Task: estimate the r²SCAN result for La₂YSnC (space group P4/mmm).
Answer: energy above hull 37 meV/atom, cohesive energy 5.21 eV/atom, states at Fermi level 0.49 per eV per atom, unenhanced Sommerfeld coefficient 5.80 mJ/(mol K²), density 6.14 g/cm³ and formation energy with spin-orbit coupling -0.636 eV/atom

Q: What does PBEsol+DMFT give for CuAl2-type FeGe₂?
A: The electronic heat capacity coefficient γ is 32.49 mJ/(mol K²).

Task: estimate the r2SCAN+rVV10 result for K₃MnSc₃Te₈ (space group R3̄m).
Answer: energy above hull 52 meV/atom, cohesive energy 3.81 eV/atom, states at Fermi level 0.23 per eV per atom, unenhanced Sommerfeld coefficient 8.2 mJ/(mol K²), density 4.46 g/cm³ and formation energy with spin-orbit coupling -1.214 eV/atom

Task: estimate the PBEsol result for WZ InP.
Answer: lowest optical phonon at the zone centre (negative if imaginary) 52.19 cm⁻¹, mean linear thermal expansion coefficient at 300 K 4.229 10⁻⁶/K, thermal expansion coefficient across the c axis at 300 K 4.126 10⁻⁶/K, thermal expansion coefficient along the c axis at 300 K 4.436 10⁻⁶/K, mean Grüneisen parameter at 300 K 0.569 and heat capacity at constant pressure at 300 K 45.34 J/(mol K)
When InP (F-43m) is measured, the linear thermal expansion coefficient is 4.6 10⁻⁶/K (300 K), the linear thermal expansion coefficient is 4.56 10⁻⁶/K (300 K, handbook value) and the Grüneisen parameter is 0.6 (high-temperature value, thermal expansion). When InP (cubic, F-43m) is measured, the heat capacity is 45.44 J/(mol K). When InP (sphalerite, F-43m) is measured, the linear thermal expansion coefficient is 4.6 10⁻⁶/K (300 K).

Q: What does r²SCAN give for BaMnRuAs₂ (space group I4̄m2)?
A: The energy above hull is 119 meV/atom, the cohesive energy is 4.24 eV/atom, the states at Fermi level is 0.49 per eV per atom, the unenhanced Sommerfeld coefficient is 5.85 mJ/(mol K²) and the density is 6.85 g/cm³.

Task: estimate the r²SCAN result for K₂Mn₃S₄ (space group P2/c).
Answer: vibrational entropy (50 K) 36.9 J/(mol K), vibrational entropy (100 K) 107.1 J/(mol K), vibrational entropy (200 K) 222.3 J/(mol K), vibrational entropy (298 K) 302.4 J/(mol K), vibrational entropy (600 K) 452.7 J/(mol K) and vibrational entropy (1000 K) 566.1 J/(mol K)

Q: What does r²SCAN give for TeSO4 (space group Cc)?
A: The vibrational entropy (50 K) is 16.2 J/(mol K), the vibrational entropy (100 K) is 43.8 J/(mol K), the vibrational entropy (200 K) is 93.0 J/(mol K), the vibrational entropy (298 K) is 132.6 J/(mol K), the vibrational entropy (600 K) is 219.0 J/(mol K) and the vibrational entropy (1000 K) is 291.0 J/(mol K).

Q: What does r²SCAN give for ScZr₂Rh₃ (space group P4/mmm)?
A: The energy above hull is 50 meV/atom, the cohesive energy is 6.18 eV/atom, the states at Fermi level is 0.81 per eV per atom, the unenhanced Sommerfeld coefficient is 11.46 mJ/(mol K²) and the density is 8.56 g/cm³.

Q: What does r²SCAN give for BaAg₆Se₄ (space group I4/mmm)?
A: The energy above hull is 42 meV/atom, the cohesive energy is 3.18 eV/atom, the states at Fermi level is 0.01 per eV per atom, the unenhanced Sommerfeld coefficient is 0.2 mJ/(mol K²) and the density is 7.14 g/cm³.

Q: What does r²SCAN give for Sc4Mg3 (space group I4/mmm)?
A: The energy above hull is 0.0 meV/atom, the cohesive energy is 3.07 eV/atom, the states at Fermi level is 0.53 per eV per atom, the unenhanced Sommerfeld coefficient is 8.82 mJ/(mol K²) and the density is 2.51 g/cm³.

Q: What does a learned potential, harmonic, on a structure that the potential relaxed and DFT didn't give for cinnabar-type HgSe?
A: The ratio of the lowest phonon gap's upper edge to its lower (1 if there is no gap) by a learned potential is 1.26, the zero-point energy by a learned potential is 19.8 meV per atom and the vibrational entropy at 298 K by a learned potential is 96.8 J/(mol K).
In experiments on HgSe (cubic, F-43m), the standard entropy is 99 J/(mol K).

Task: estimate the r²SCAN result for Sc₄Mg₃In (space group R3̄m).
Answer: energy above hull 9 meV/atom, cohesive energy 3.15 eV/atom, states at Fermi level 0.96 per eV per atom, unenhanced Sommerfeld coefficient 18.08 mJ/(mol K²) and density 3.34 g/cm³

Q: What does r2SCAN, harmonic give for Zr₂V₂C₃ (space group C2/m)?
A: The ratio of the lowest phonon gap's upper edge to its lower (1 if there is no gap) by r2SCAN is 1.33, the zero-point energy by r2SCAN is 73.2 meV per atom and the vibrational entropy at 298 K by r2SCAN is 113.4 J/(mol K).

Q: What does r²SCAN give for Y2Pd5Au (space group I4/mmm)?
A: The energy above hull is 7 meV/atom, the cohesive energy is 4.92 eV/atom, the states at Fermi level is 0.18 per eV per atom, the unenhanced Sommerfeld coefficient is 3.36 mJ/(mol K²), the density is 10.79 g/cm³ and the formation energy with spin-orbit coupling is -0.900 eV/atom.

Task: estimate the PBEsol+DMFT result for Ir₂CoGa (space group P4/mmm) (remark: not the ground state).
Answer: electronic heat capacity coefficient γ 43.60 mJ/(mol K²)

Q: What does PBEsol+DMFT give for VFeCoPt (space group Pmmm)?
A: The electronic heat capacity coefficient γ is 16.520 mJ/(mol K²).

Task: estimate the r²SCAN result for amorphous Ir–Ti–Zr alloy (39 at.% Ir, 33 at.% Ti and 28 at.% Zr) (remark: a learned potential made the glass).
Answer: states at Fermi level 0.83 per eV per atom and bare Sommerfeld coefficient 2.4 ×10⁻⁴ k_B/K per atom

Q: What does r²SCAN give for AuSb₂ alloyed with Zn at 6 of 16 Sb positions (remark: it fails the test of stability)?
A: The volume change on forming from the elements is -0.98 %, the heat of formation is -0.0304 eV/atom and the energy above competing phases is 0.0948 eV/atom.

Q: What does r²SCAN give for CeAc₂UN₄ (space group P2/m)?
A: The energy above hull is 5 meV/atom, the cohesive energy is 5.94 eV/atom, the states at Fermi level is 0.43 per eV per atom, the unenhanced Sommerfeld coefficient is 8.08 mJ/(mol K²), the density is 10.42 g/cm³ and the formation energy with spin-orbit coupling is -1.498 eV/atom.

Task: estimate the r²SCAN result for Cr₂Pd₈Cu (space group C2/m).
Answer: energy above hull 24 meV/atom, cohesive energy 4.09 eV/atom, states at Fermi level 0.95 per eV per atom, unenhanced Sommerfeld coefficient 24.6 mJ/(mol K²) and density 10.61 g/cm³

Task: estimate the r²SCAN result for PuRhH₃ (space group Pm3̄m).
Answer: energy above hull 14 meV/atom, cohesive energy 3.64 eV/atom, states at Fermi level 0.69 per eV per atom, unenhanced Sommerfeld coefficient 8.15 mJ/(mol K²), density 11.35 g/cm³ and formation energy with spin-orbit coupling -0.485 eV/atom

Q: What does r²SCAN give for Ba₂Cu₂CoO₂S₂ (space group I4/mmm)?
A: The vibrational entropy (50 K) is 36.9 J/(mol K), the vibrational entropy (100 K) is 107.1 J/(mol K), the vibrational entropy (200 K) is 221.4 J/(mol K), the vibrational entropy (298 K) is 300.6 J/(mol K), the vibrational entropy (600 K) is 450.0 J/(mol K) and the vibrational entropy (1000 K) is 563.4 J/(mol K).

Task: estimate the PBEsol+DMFT result for Hf₂FeCd (space group P4/mmm).
Answer: electronic heat capacity coefficient γ 13.616 mJ/(mol K²)

Q: What does PBEsol+DMFT give for MoFeCoSi (space group F4̄3m)?
A: The electronic heat capacity coefficient γ is 56.48 mJ/(mol K²).

Q: What does r²SCAN give for La₃NiWO₆S₃ (space group P6₃/m)?
A: The energy above hull is 0.0 meV/atom, the cohesive energy is 6.25 eV/atom, the states at Fermi level is 0.09 per eV per atom, the unenhanced Sommerfeld coefficient is 2.8 mJ/(mol K²), the density is 6.67 g/cm³ and the formation energy with spin-orbit coupling is -2.655 eV/atom.

Task: estimate the r²SCAN result for Hf₅ZrZn₆ (space group Immm).
Answer: energy above hull 17 meV/atom, cohesive energy 4.11 eV/atom, states at Fermi level 0.22 per eV per atom, unenhanced Sommerfeld coefficient 6.1 mJ/(mol K²), density 10.73 g/cm³ and formation energy with spin-orbit coupling -0.251 eV/atom

Task: estimate the r2SCAN+rVV10 result for CaLa₅Se₈ (space group I4̄).
Answer: energy above hull 7 meV/atom, cohesive energy 5.55 eV/atom, states at Fermi level 0.56 per eV per atom, unenhanced Sommerfeld coefficient 18.6 mJ/(mol K²) and density 6.15 g/cm³

Task: estimate the r2SCAN+U result for ZnCoIrO₆ (space group P3̄1c).
Answer: vibrational entropy (50 K) 9.0 J/(mol K), vibrational entropy (100 K) 36.0 J/(mol K), vibrational entropy (200 K) 99.0 J/(mol K), vibrational entropy (298 K) 157.5 J/(mol K), vibrational entropy (600 K) 289.8 J/(mol K) and vibrational entropy (1000 K) 397.8 J/(mol K)

Task: estimate the r²SCAN result for Ti₂NiRh₂CuAl₂ (space group P4̄m2).
Answer: energy above hull 45 meV/atom, cohesive energy 5.24 eV/atom, states at Fermi level 0.41 per eV per atom, unenhanced Sommerfeld coefficient 7.76 mJ/(mol K²) and density 7.28 g/cm³

Task: estimate the r2SCAN+rVV10 result for SrZn₂Bi₂ (space group P3̄m1).
Answer: energy above hull 57 meV/atom, cohesive energy 2.49 eV/atom, states at Fermi level 0.05 per eV per atom, unenhanced Sommerfeld coefficient 0.60 mJ/(mol K²), density 7.37 g/cm³ and formation energy with spin-orbit coupling -0.384 eV/atom

Q: What does r²SCAN give for AcNiSn₂ (space group Cmcm)?
A: The energy above hull is 0.0 meV/atom, the cohesive energy is 4.34 eV/atom, the states at Fermi level is 0.45 per eV per atom, the unenhanced Sommerfeld coefficient is 4.28 mJ/(mol K²), the density is 8.71 g/cm³ and the formation energy with spin-orbit coupling is -0.661 eV/atom.

Q: What does r²SCAN give for CrSi2-type WAl₂?
A: The energy above hull is 162 meV/atom, the cohesive energy is 5.07 eV/atom, the states at Fermi level is 0.73 per eV per atom, the unenhanced Sommerfeld coefficient is 5.13 mJ/(mol K²), the density is 8.67 g/cm³ and the formation energy with spin-orbit coupling is -0.020 eV/atom.